DFT results

Within PBE, Mn4 O3 S1 [I222, orthorhombic] is found to have a heat of formation of -1.18 eV per atom.
Within HSE06, Na3 Sc1 Se5 Zr1 [Cm, monoclinic] is found to have a calculated direct band gap of 1.60 eV.
Ge1 O4 Si1 [C222_1, orthorhombic] (+3% isotropic strain within the (001) plane) was studied in revPBE+D3, where its calculated electronic band gap equals 3.92 eV.
Within r2SCAN, O6 Sr1 Te1 Ti1 [P312, trigonal] is found to have a mass per unit volume of 4.76 g cm⁻³, an energy above the convex hull of competing phases of -39 meV per atom and a cohesive energy of 5.32 eV per atom.
Within r2SCAN+D4, NH4PCl4 [P-1] is found to have a mass per unit volume of 1.77 g cm⁻³ and an energy above the convex hull of competing phases of 29 meV per atom.
Within r2SCAN+rVV10, Ca1 Cu3 Ge3 Mn1 [P4/nmm, tetragonal] is found to have a heat of formation of -0.28 eV per atom.
Within PBEsol, Rh2 Sb2 Sr1 [P4/nmm, tetragonal] is found to have a heat of formation of -0.71 eV per atom.
A 2D slab of 1T-Sc2CCl2 [P-3m1, trigonal] (number of layers: 2) was studied in r2SCAN+rVV10, where its energy of cleavage equals 0.25 J/m².
NaCl-type ScS (uniaxially strained by +1.5% along [110]) was studied in PBEsol, where its room-temperature resistivity equals 29.1 uOhm cm. When unstrained ScS (Fm-3m) is measured, the resistivity is 20 μΩ cm (300 K).
Within r2SCAN, from the optical spectrum, Li2In3Al [Pmma] is found to have an ω_p,intra of 5.55 eV.
Ga2 Hg1 Se4 [I-4, tetragonal] (at the lattice parameters of HgGa2S4) was studied in LDA, where its hole effective mass m_h* harmonically averaged over directions equals 0.170 m_0.
Within PBEsol, sphalerite (ZnS) (-1.5% isotropic strain within the (001) plane) is found to have a calculated electronic band gap of 2.10 eV. Measurements on unstrained ZnS (cubic, F-43m) find a band gap of 3.8 eV (single crystal).